Q: What does r2SCAN+rVV10 give for LiUF₅ (No. 88) (remark: the magnetic order is undecided)?
A: The maximum local magnetic moment is 1.69 μ_B, the magnetic polarization J is 0.26 T and the energy change from FM to the most stable non-FM ordering is 0.0 meV per magnetic atom.

Task: estimate the r2SCAN+U result for LiMn(PO₄)₂ (No. 2).
Answer: nearest-neighbour P–O distance 1.52 Å, nearest-neighbour Mn–O distance 1.85 Å and nearest-neighbour Li–O distance 2.07 Å

Task: estimate the r2SCAN+rVV10 result for CsHgAmSe₃ (No. 63).
Answer: local magnetic moment on Am 6.04 μ_B

Task: estimate the PET-OMAD-S (machine-learned potential) result for Sr₂LuWO₆ (No. 12) (shear strain of +4.5% between the [100] and [010] directions).
Answer: lowest zone-center optical phonon frequency (negative if imaginary) 67.33 cm⁻¹

Task: estimate the r2SCAN result for AgInAl₅ (No. 123).
Answer: theoretical energy band gap 0.0 eV

Q: What does r2SCAN+U give for RbNpSn2Br8 (P2/m)?
A: The nearest-neighbour Sn–Br distance is 2.90 Å, the nearest-neighbour Np–Br distance is 2.91 Å and the nearest-neighbour Rb–Br distance is 3.31 Å.

Task: estimate the HSE06 result for Rb₂TlMn₂F₇ (No. 139).
Answer: theoretical energy band gap 4.8 eV

Q: What does r2SCAN give for Fe7Ir (Im-3m)?
A: The real dielectric function ε_1(633 nm) is -1.2 and the absorptive part ε_2 of the complex permittivity for 633 nm light is 20.

Task: estimate the r2SCAN+rVV10 shifted to the HSE06 gap result for Hg4AsI5 (Cmce).
Answer: refractive index extrapolated to infinite wavelength 2.57, clamped-ion dielectric permittivity ε(∞) 6.60, index of refraction at 589 nm 2.90, birefringence Δn at long wavelengths 0.104, Δn(589 nm) 0.168 and photon energy hν at the 1 per micron onset of direct absorption 2.33 eV

Q: What does r2SCAN give for CsCo₂P₂ (No. 139) (-1.6% [001] uniaxial strain)?
A: The V/N is 19 Å³/atom.

Q: What does PBEsol give for a (112̄0)-oriented AcCuTeO₆ surface (No. 149) (5.2 Å thick layer)?
A: The magnetization M is 0.0 μB/atom.

Task: estimate the r2SCANh result for rock-salt tantalum carbide (No. 225).
Answer: V/N 11 Å³/atom
Experiment gives it a volume of 11.04 Å³/atom (diffraction).

Task: estimate the PBEsol result for AgCd5 (Cm).
Answer: Allen–Dynes logarithmic average frequency 9.2 meV and electron–phonon coupling constant times mean square phonon energy 30 meV²

Q: What does r2SCAN+SOC give for MoCrRuPt (No. 47)?
A: The orbital magnetic moment of molybdenum with spins along c is -0.019 μ_B and the orbital magnetic moment of ruthenium with spins along c is 0.001 μ_B.

Q: What does r2SCAN+rVV10 give for TaCu₃Po₂Se₂ (No. 35)?
A: The nearest-neighbour Cu–Se distance is 2.44 Å, the nearest-neighbour Ta–Se distance is 2.45 Å and the nearest-neighbour Cu–Po distance is 2.64 Å.

Q: What does r2SCAN+rVV10 give for K₃Pm₂BiSe₆ (No. 12)?
A: The energy separation between the two highest valence bands is 0.02 eV.